First-principles data

Task: estimate the r2SCAN+U+rVV10 result for Cl6Cs2NaNi (space group P-3m1, No. 164).
Answer: energy above hull 68 meV/atom, states at Fermi level 0.30 per eV per atom, unenhanced Sommerfeld coefficient 7.0 mJ/(mol K²) and density 3.42 g/cm³

Task: estimate the r2SCAN meta-GGA result for CeN5Y4 (space group I4/m, No. 87).
Answer: isochoric heat capacity (50 K) 28 J/(mol K), isochoric heat capacity (100 K) 94 J/(mol K), isochoric heat capacity (200 K) 178 J/(mol K), isochoric heat capacity (298 K) 212 J/(mol K), isochoric heat capacity (600 K) 239 J/(mol K) and isochoric heat capacity (1000 K) 246 J/(mol K)

Q: What does PBEsol+DMFT give for AlRuTa (space group I4mm, No. 107) (fixed MoRuAl cell)?
A: The electronic heat capacity coefficient γ is 5.478 mJ/(mol K²).

Task: estimate the r2SCAN meta-GGA result for Ce2GaAl5 (space group Amm2).
Answer: energy above hull 6 meV/atom, cohesive energy 4.07 eV/atom, states at Fermi level 0.68 per eV per atom, unenhanced Sommerfeld coefficient 12.88 mJ/(mol K²) and density 4.77 g/cm³

Q: What does r2SCAN+rVV10 give for amorphous Ge39Si11S50 (remark: a learned potential made the glass)?
A: The vibrational entropy at 300 K is 3.69 k_B per atom and the zero-point energy is 42.0 meV/atom.

Q: What does r2SCAN meta-GGA give for Ga2P2Sr (space group P63/mmc, No. 194)?
A: The isochoric heat capacity (50 K) is 30.5 J/(mol K), the isochoric heat capacity (100 K) is 69.0 J/(mol K), the isochoric heat capacity (200 K) is 103.5 J/(mol K), the isochoric heat capacity (298 K) is 114.5 J/(mol K), the isochoric heat capacity (600 K) is 122.0 J/(mol K) and the isochoric heat capacity (1000 K) is 123.5 J/(mol K).

Task: estimate the r2SCAN meta-GGA result for Al2Rh3Sc (space group P4/mmm, No. 123).
Answer: energy above hull 52 meV/atom, cohesive energy 5.70 eV/atom, states at Fermi level 0.27 per eV per atom, unenhanced Sommerfeld coefficient 3.78 mJ/(mol K²) and density 7.90 g/cm³

Q: What does r2SCAN meta-GGA give for TlYb (space group Pm-3m, No. 221)?
A: The energy above hull is 0.0 meV/atom, the cohesive energy is 2.59 eV/atom, the states at Fermi level is 0.71 per eV per atom, the unenhanced Sommerfeld coefficient is 3.34 mJ/(mol K²), the density is 11.43 g/cm³ and the formation energy with spin-orbit coupling is -0.587 eV/atom.

Q: What does r2SCAN meta-GGA give for Ga3La3Pd (space group C2/m, No. 12)?
A: The energy above hull is 41 meV/atom, the cohesive energy is 4.24 eV/atom, the states at Fermi level is 0.69 per eV per atom, the unenhanced Sommerfeld coefficient is 11.48 mJ/(mol K²) and the density is 6.72 g/cm³.

Q: What does r2SCAN meta-GGA give for BiCuS (space group P1)?
A: The vibrational entropy (50 K) is 28.8 J/(mol K), the vibrational entropy (100 K) is 58.8 J/(mol K), the vibrational entropy (200 K) is 100.8 J/(mol K), the vibrational entropy (298 K) is 128.4 J/(mol K), the vibrational entropy (600 K) is 179.1 J/(mol K) and the vibrational entropy (1000 K) is 217.2 J/(mol K).

In the lab, NbNi2Sn (Fm-3m) shows a band gap of 0 eV (a metal, no gap) and a Sommerfeld coefficient of 5.16 mJ/(mol K²) (Heusler).
Q: What does PBEsol+DMFT at 600 K with a fixed double counting, paramagnetic give for full-Heusler NbNi2Sn?
A: The paramagnet's gap by DMFT is 0.0 eV, the mass enhancement by DMFT is 1.20, the electronic heat capacity coefficient γ by DMFT, per formula unit is 5.9 mJ/(mol K²), the largest instantaneous local moment along one axis by DMFT is 1.72 μB and the paramagnet's largest lasting local moment along one axis by DMFT is 0.10 μB.

Task: estimate the r2SCAN meta-GGA result for AsCoNi (space group P4/nmm, No. 129).
Answer: energy above hull 102 meV/atom, cohesive energy 4.20 eV/atom, states at Fermi level 0.27 per eV per atom, unenhanced Sommerfeld coefficient 1.92 mJ/(mol K²) and density 8.68 g/cm³

Q: What does r2SCAN meta-GGA give for CuSn2Y (space group P4/nmm, No. 129)?
A: The energy above hull is 32 meV/atom, the cohesive energy is 4.11 eV/atom, the states at Fermi level is 0.45 per eV per atom, the unenhanced Sommerfeld coefficient is 4.20 mJ/(mol K²), the density is 7.22 g/cm³ and the formation energy with spin-orbit coupling is -0.479 eV/atom.

Q: What does PBEsol+DMFT give for MoCo8 (space group I4/mmm)?
A: The electronic heat capacity coefficient γ is 71.667 mJ/(mol K²).

Task: estimate the r2SCAN meta-GGA result for Ca2SSe (space group P4/mmm, No. 123).
Answer: vibrational entropy (50 K) 8.8 J/(mol K), vibrational entropy (100 K) 37.6 J/(mol K), vibrational entropy (200 K) 90.0 J/(mol K), vibrational entropy (298 K) 126.4 J/(mol K), vibrational entropy (600 K) 193.6 J/(mol K) and vibrational entropy (1000 K) 244.0 J/(mol K)

Task: estimate the PBEsol+DMFT result for AlHf2Ti (space group Fm-3m, No. 225).
Answer: electronic heat capacity coefficient γ 34.520 mJ/(mol K²)

Q: What does PBEsol+DMFT give for K4HfTi3S8 (space group R-3m)?
A: The electronic heat capacity coefficient γ is 50.10 mJ/(mol K²).

Q: What does PBEsol+DMFT give for Ge2NiSr (space group Cmcm, No. 63)?
A: The electronic heat capacity coefficient γ is 5.336 mJ/(mol K²).

Task: estimate the r2SCAN meta-GGA result for Ba3Mg2In2 (space group Pbcm).
Answer: energy above hull 35 meV/atom, cohesive energy 2.41 eV/atom, states at Fermi level 0.38 per eV per atom, unenhanced Sommerfeld coefficient 6.30 mJ/(mol K²) and density 4.36 g/cm³

Q: What does r2SCAN meta-GGA give for La6In5Al (space group Immm)?
A: The energy above hull is 35 meV/atom, the cohesive energy is 3.86 eV/atom, the states at Fermi level is 0.39 per eV per atom, the unenhanced Sommerfeld coefficient is 11.2 mJ/(mol K²) and the density is 6.52 g/cm³.

Q: What does r2SCAN meta-GGA give for Er4YAl15 (space group R-3m)?
A: The vibrational entropy (50 K) is 32 J/(mol K), the vibrational entropy (100 K) is 142 J/(mol K), the vibrational entropy (200 K) is 374 J/(mol K), the vibrational entropy (298 K) is 548 J/(mol K), the vibrational entropy (600 K) is 878 J/(mol K) and the vibrational entropy (1000 K) is 1130 J/(mol K).

Task: estimate the r2SCAN meta-GGA result for rubidium hexafluorobismuthate (RbBiF6) (space group R-3, No. 148).
Answer: isochoric heat capacity (50 K) 65.6 J/(mol K), isochoric heat capacity (100 K) 110.4 J/(mol K), isochoric heat capacity (200 K) 152.8 J/(mol K), isochoric heat capacity (298 K) 172.8 J/(mol K), isochoric heat capacity (600 K) 191.2 J/(mol K) and isochoric heat capacity (1000 K) 196.8 J/(mol K)

Task: estimate the r2SCAN+rVV10 result for As2BaZr (space group R3m, No. 160).
Answer: energy above hull 57 meV/atom, cohesive energy 4.87 eV/atom, states at Fermi level 0.17 per eV per atom, unenhanced Sommerfeld coefficient 1.56 mJ/(mol K²) and density 5.87 g/cm³

Task: estimate the r2SCAN meta-GGA result for Ag4La5Sn (space group P4/mmm, No. 123).
Answer: energy above hull 57 meV/atom, cohesive energy 3.81 eV/atom, states at Fermi level 0.84 per eV per atom, unenhanced Sommerfeld coefficient 19.7 mJ/(mol K²), density 7.29 g/cm³ and formation energy with spin-orbit coupling -0.371 eV/atom